Calculated properties

| Crystal | Symmetry | Case | Method | V/N [Å³ per atom] | lab value |
|---|---|---|---|---|---|
| CdRb2Cs2P2 | R-3m | - | optB88-vdW | 41.9 | - |
| CuPd2Nb | I4/mmm | - | r2SCAN meta-GGA | 14.6 | - |
| AlIn7N8 | Amm2 | - | PET-MAD-S 1.6 (machine-learned potential) | 14.9 | - |
| HgCuBaF6 | C2 | - | r2SCAN+U | 16.9 | - |
| Bi6PoTe2 | P-3m1 | - | r2SCAN+D4 | 35.8 | - |
| Pd2Si | I4/mmm | - | HSE06 hybrid DFT | 15.2 | Pd2Si (P-62m): volume = 13.94 Å³/atom (diffraction) |
| MgB2F8 | C2/m | - | r2SCAN+rVV10 | 11.0 | - |
| BiNa7O6 | R3 | - | MACE-MPA-0 (machine-learned potential) | 14.4 | - |
| Cu2InGaSe2Te2 | C2 | - | r2SCAN meta-GGA | 26.0 | - |
| InB3P3As | P3m1 | - | HSE06 hybrid DFT | 15.3 | - |
| KAlH2 | Cmcm | - | r2SCAN meta-GGA | 19.3 | - |
| alpha-GaAgO2 | - | - | vdW-DF-cx | 12.0 | GaAgO2 (Pna21): volume = 13.59 Å³/atom (293 K, diffraction) |
| TiCrBiPbO6 | R3 | - | r2SCAN+U | 12.1 | - |
| AuPS2 | Cm | +2.4% uniaxial strain along [001] | DFT-LDA | 19.9 | - |
| HgAu2GeTe2S2 | C2 | - | PET-OMAD-S+D3(BJ) (machine-learned potential) | 23.9 | - |
| C11H16O5 | P-1 | - | r2SCAN+rVV10 | 8.2 | - |
| V3TiO | P4/nmm | - | r2SCAN meta-GGA | 11.9 | - |
| InScAg2Te4 | I-42m | - | r2SCAN+rVV10 | 33.4 | - |
| AgLi2SiF8 | Cmmm | - | r2SCAN meta-GGA | 10.9 | - |
| CuLa2RbSe4 | Cmcm | - | r2SCAN+rVV10 | 29.0 | - |
| (TaxSb1−x)2O5 (x = 0.25) | C2/c | random alloy | r2SCAN meta-GGA | 11.6 | - |
| α-NaMnO2 | C2/m | - | r2SCAN+U | 10.8 | volume = 10.70 Å³/atom (diffraction) |
| Ta2IrB2 | Immm | - | r2SCAN meta-GGA | 11.9 | - |
| CoZr2Si2 | C2/m | -0.75% uniaxial strain along [001] | DFT (PBEsol) | 15.5 | - |